Calculated properties

Crystal  Symmetry  System  experiment  Functional  Calculated band gap [eV]
AsTeI  P3m1  -  -  evGW0  1.31
Na2CoIrS4  R-3m  -  -  DFT-HSE06  1.59
Ba2CuAs  R-3m  -  -  DFT-HSE06  1.12
Cs6LaSc(AsO4)4  Pm  -  -  DFT-HSE06  5.65
zinc-blende CdTe  F-43m  uniaxial [001] strain of -1.5%  unstrained CdTe (sphalerite, F-43m): band gap = 1.5 eV (at Γ)  PBEsol+D3(BJ)  0.63
TaV3O8  Amm2  uniaxial [010] strain of +1%  -  DFT (LDA)  0.00
SrCaHf2O6  P4/mmm  -  -  DFT-PBEsol  3.70
HfNiSi2  Pmn2_1  (001) plane strained biaxially by +1.5%, remaining dimensions unchanged  -  WC  0.00
(110) B1 BaS surface  -  11.4 Å slab  bulk BaS (Fm-3m): band gap = 4.0 eV  DFT-PBE  1.67
zinc-blende BP  F-43m  +2% uniaxial strain along [111]  unstrained BP (F-43m): band gap = 2.0 eV (300 K)  DFT-PBEsol  1.05
Zr2Co  I4/mcm  -  band gap = 0 eV (a metal, no gap)  DFT-r2SCAN  0.00
Cu  Fm-3m  ε_biax = -0.8% in the (001) plane  unstrained Cu (Fm-3m): band gap = 0 eV (a metal, no gap)  RPBE  0.00
ThAs2  I4/mmm  -  -  r²SCAN+rVV10  0.00
Cr2TeO6  P4_2/mnm  -  -  DFT-HSE06  3.46
Sr2C6(CO3)F2  Amm2  -  -  r²SCAN+rVV10  0.19
3C-SiC  F-43m  +2% [110] uniaxial strain, lateral dimensions fixed  unstrained SiC (3C, F-43m): band gap = 2.4 eV (300 K)  DFT-HSE06  2.12
TiCo2Ir  P4/mmm  -  -  DFT-r2SCAN  0.00
KAsO2  Pbcm  -  -  DD-r²SCANH with spin-orbit coupling  6.71
La2NiFeO6  C2/m  -  -  DFT-HSE06  1.18
ordered In0.5Al0.5Te  Pmn2_1  -  -  DFT-HSE06  1.37
Na3CuOTe  I4mm  -  -  DFT-HSE06  2.24
RbCaI3  Pm-3m  -  -  DFT-HSE06  4.41
beta-NaFeO2-type MgSiN2  -  -  band gap = 5.6 eV (wurtzite-type superstructure, orthorhombic, powder, X-ray absorption and emission spectroscopy)  an optimally tuned hybrid  6.39
TlYTe2  P-3m1  -  -  DFT-HSE06  0.42